Calculated properties

crystal	space group	expt.	theory	result
ZrMoAl	Imma	-	DFT-r2SCAN	unscreened plasma energy of free electrons 4.25 eV; least unscreened plasma energy over polarisations 4.03 eV; lowest plasmon 18.01 eV; plasmonic quality −ε1/ε2 at 633 nm 0.22; sunlight absorbed by an opaque piece 37 %; daylight through a 10 nm film 20 %
DyCoC2	#38	-	DFT-r2SCAN	unscreened plasma energy of free electrons 2.25 eV; least unscreened plasma energy over polarisations 2.05 eV; sunlight absorbed by an opaque piece 56 %; daylight through a 10 nm film 39 %; mean interband ε2 from 800 to 2500 nm 16
Tc2N	#194	-	DFT-r2SCAN	unscreened plasma energy of free electrons 5.35 eV; lowest plasmon 12.25 eV; sunlight absorbed by an opaque piece 41 %; daylight through a 10 nm film 14 %; width of hyperbolic range 0.00 eV; mean interband ε2 from 800 to 2500 nm 33
Ba2PtGe	#160	-	r²SCAN+rVV10	unscreened plasma energy of free electrons 2.40 eV; least unscreened plasma energy over polarisations 1.19 eV; lowest plasmon 9.21 eV; plasmonic quality −ε1/ε2 at 633 nm 0.80; sunlight absorbed by an opaque piece 50 %; daylight through a 10 nm film 57 %
Hf2CoB2	P4/mbm	-	DFT-r2SCAN	unscreened plasma energy of free electrons 3.30 eV; least unscreened plasma energy over polarisations 3.23 eV; lowest plasmon 20.05 eV; sunlight absorbed by an opaque piece 51 %; daylight through a 10 nm film 27 %; width of hyperbolic range 0.00 eV
TaTe2	#62	TaTe2 (C2/m): plasma energy 2.83 eV (in the basal plane, 300 K, ab-plane reflectance)	r²SCAN+rVV10	unscreened plasma energy of free electrons 2.61 eV; least unscreened plasma energy over polarisations 1.60 eV; lowest plasmon 18.62 eV; sunlight absorbed by an opaque piece 58 %; daylight through a 10 nm film 46 %; width of hyperbolic range 0.00 eV
Sr2Ir2In	#15	-	DFT-r2SCAN	unscreened plasma energy of free electrons 2.62 eV; least unscreened plasma energy over polarisations 1.97 eV; lowest plasmon 11.38 eV; sunlight absorbed by an opaque piece 52 %; daylight through a 10 nm film 28 %; width of hyperbolic range 0.00 eV
Ca4Al3Sn	#25	-	DFT-r2SCAN	unscreened plasma energy of free electrons 2.96 eV; least unscreened plasma energy over polarisations 1.85 eV; lowest plasmon 11.60 eV; plasmonic quality −ε1/ε2 at 633 nm 0.20; sunlight absorbed by an opaque piece 50 %; daylight through a 10 nm film 36 %
ZnSc5Se4	#87	-	DFT-r2SCAN	unscreened plasma energy of free electrons 2.63 eV; least unscreened plasma energy over polarisations 2.54 eV; lowest plasmon 11.33 eV; plasmonic quality −ε1/ε2 at 633 nm 0.14; sunlight absorbed by an opaque piece 51 %; daylight through a 10 nm film 44 %
Fe5Si3	#229	-	DFT-r2SCAN	unscreened plasma energy of free electrons 1.93 eV; lowest plasmon 23.67 eV; sunlight absorbed by an opaque piece 48 %; daylight through a 10 nm film 16 %; mean interband ε2 from 800 to 2500 nm 15
Rh2CuIn	#123	-	DFT-r2SCAN	unscreened plasma energy of free electrons 5.33 eV; least unscreened plasma energy over polarisations 4.74 eV; plasmonic quality −ε1/ε2 at 633 nm 0.09; sunlight absorbed by an opaque piece 39 %; daylight through a 10 nm film 24 %; width of hyperbolic range 0.00 eV
MgGa6Sn	#123	-	DFT-r2SCAN	unscreened plasma energy of free electrons 9.14 eV; lowest plasmon 13.55 eV; plasmonic quality −ε1/ε2 at 633 nm 2.1; sunlight absorbed by an opaque piece 10 %; daylight through a 10 nm film 9 %; width of hyperbolic range 0.00 eV
Sr2Pd6BAs	#166	-	DFT-r2SCAN	unscreened plasma energy of free electrons 2.99 eV; least unscreened plasma energy over polarisations 2.64 eV; lowest plasmon 10.67 eV; sunlight absorbed by an opaque piece 46 %; daylight through a 10 nm film 34 %; width of hyperbolic range 0.00 eV
Sc4CBi2N	#164	-	DFT-r2SCAN	unscreened plasma energy of free electrons 4.69 eV; least unscreened plasma energy over polarisations 1.41 eV; lowest plasmon 14.12 eV; sunlight absorbed by an opaque piece 42 %; daylight through a 10 nm film 35 %; width of hyperbolic range 0.37 eV
NbNiCu	#44	-	DFT-r2SCAN	unscreened plasma energy of free electrons 5.27 eV; least unscreened plasma energy over polarisations 3.79 eV; lowest plasmon 15.60 eV; sunlight absorbed by an opaque piece 40 %; daylight through a 10 nm film 19 %; width of hyperbolic range 0.00 eV
BaCu2Zn	#160	-	DFT-r2SCAN	unscreened plasma energy of free electrons 5.00 eV; least unscreened plasma energy over polarisations 3.14 eV; lowest plasmon 7.30 eV; plasmonic quality −ε1/ε2 at 633 nm 0.84; sunlight absorbed by an opaque piece 36 %; daylight through a 10 nm film 43 %
YAu2Si	#63	-	DFT-r2SCAN	unscreened plasma energy of free electrons 3.92 eV; least unscreened plasma energy over polarisations 3.12 eV; lowest plasmon 13.14 eV; sunlight absorbed by an opaque piece 48 %; daylight through a 10 nm film 21 %; width of hyperbolic range 0.00 eV
Fe2RuSi	#47	-	DFT-r2SCAN	unscreened plasma energy of free electrons 3.70 eV; least unscreened plasma energy over polarisations 1.26 eV; lowest plasmon 20.58 eV; sunlight absorbed by an opaque piece 41 %; daylight through a 10 nm film 17 %; width of hyperbolic range 0.00 eV
Au4In2SnBi	#69	-	DFT-r2SCAN	unscreened plasma energy of free electrons 8.36 eV; least unscreened plasma energy over polarisations 8.15 eV; lowest plasmon 9.86 eV; plasmonic quality −ε1/ε2 at 633 nm 0.93; sunlight absorbed by an opaque piece 16 %; daylight through a 10 nm film 15 %
Y4IrTe2S	#10	-	r²SCAN+rVV10	unscreened plasma energy of free electrons 2.82 eV; least unscreened plasma energy over polarisations 2.52 eV; lowest plasmon 15.42 eV; sunlight absorbed by an opaque piece 62 %; daylight through a 10 nm film 51 %; width of hyperbolic range 0.00 eV
La2Rh2Au	#127	-	DFT-r2SCAN	unscreened plasma energy of free electrons 3.36 eV; least unscreened plasma energy over polarisations 3.24 eV; lowest plasmon 11.09 eV; sunlight absorbed by an opaque piece 44 %; daylight through a 10 nm film 21 %; width of hyperbolic range 0.00 eV
Zr6ZnGa	#123	-	DFT-r2SCAN	unscreened plasma energy of free electrons 3.78 eV; lowest plasmon 10.50 eV; plasmonic quality −ε1/ε2 at 633 nm 0.19; sunlight absorbed by an opaque piece 37 %; daylight through a 10 nm film 22 %; width of hyperbolic range 0.00 eV
La2Ag3ZnSn4	#115	-	DFT-r2SCAN	unscreened plasma energy of free electrons 3.90 eV; least unscreened plasma energy over polarisations 1.73 eV; lowest plasmon 12.32 eV; sunlight absorbed by an opaque piece 42 %; daylight through a 10 nm film 21 %; width of hyperbolic range 0.00 eV
La2IrPt	#11	-	DFT-r2SCAN	unscreened plasma energy of free electrons 4.50 eV; least unscreened plasma energy over polarisations 4.07 eV; lowest plasmon 11.96 eV; sunlight absorbed by an opaque piece 46 %; daylight through a 10 nm film 17 %; width of hyperbolic range 0.00 eV
YHf4S8	#166	-	DFT-r2SCAN	unscreened plasma energy of free electrons 3.65 eV; least unscreened plasma energy over polarisations 2.12 eV; lowest plasmon 1.68 eV; width of clear window above plasmon 0.42 eV; sunlight absorbed by an opaque piece 61 %; daylight through a 10 nm film 72 %
YMnAl5	P4/mmm	-	DFT-r2SCAN	unscreened plasma energy of free electrons 3.54 eV; least unscreened plasma energy over polarisations 3.37 eV; lowest plasmon 15.58 eV; plasmonic quality −ε1/ε2 at 633 nm 0.08; sunlight absorbed by an opaque piece 41 %; daylight through a 10 nm film 22 %
Y3Ni2	#148	-	DFT-r2SCAN	unscreened plasma energy of free electrons 1.71 eV; least unscreened plasma energy over polarisations 1.65 eV; lowest plasmon 12.83 eV; plasmonic quality −ε1/ε2 at 633 nm 0.21; sunlight absorbed by an opaque piece 40 %; daylight through a 10 nm film 25 %
MnNi9Si2	#123	-	DFT-r2SCAN	unscreened plasma energy of free electrons 3.31 eV; least unscreened plasma energy over polarisations 3.16 eV; lowest plasmon 19.02 eV; plasmonic quality −ε1/ε2 at 633 nm 0.33; sunlight absorbed by an opaque piece 35 %; daylight through a 10 nm film 18 %
Zr2Au3	#129	-	DFT-r2SCAN	unscreened plasma energy of free electrons 3.03 eV; least unscreened plasma energy over polarisations 1.68 eV; lowest plasmon 12.45 eV; sunlight absorbed by an opaque piece 48 %; daylight through a 10 nm film 19 %; width of hyperbolic range 0.00 eV
Zn5Ga	#38	-	DFT-r2SCAN	unscreened plasma energy of free electrons 8.51 eV; least unscreened plasma energy over polarisations 7.26 eV; lowest plasmon 12.78 eV; plasmonic quality −ε1/ε2 at 633 nm 0.42; sunlight absorbed by an opaque piece 20 %; daylight through a 10 nm film 7 %
Nb4SnC2Te	#187	-	DFT-r2SCAN	unscreened plasma energy of free electrons 4.47 eV; least unscreened plasma energy over polarisations 3.64 eV; lowest plasmon 20.00 eV; plasmonic quality −ε1/ε2 at 633 nm 0.24; sunlight absorbed by an opaque piece 40 %; daylight through a 10 nm film 25 %
CaAu4In2Al	#166	-	DFT-r2SCAN	unscreened plasma energy of free electrons 6.13 eV; least unscreened plasma energy over polarisations 4.52 eV; lowest plasmon 10.91 eV; plasmonic quality −ε1/ε2 at 633 nm 0.53; sunlight absorbed by an opaque piece 26 %; daylight through a 10 nm film 18 %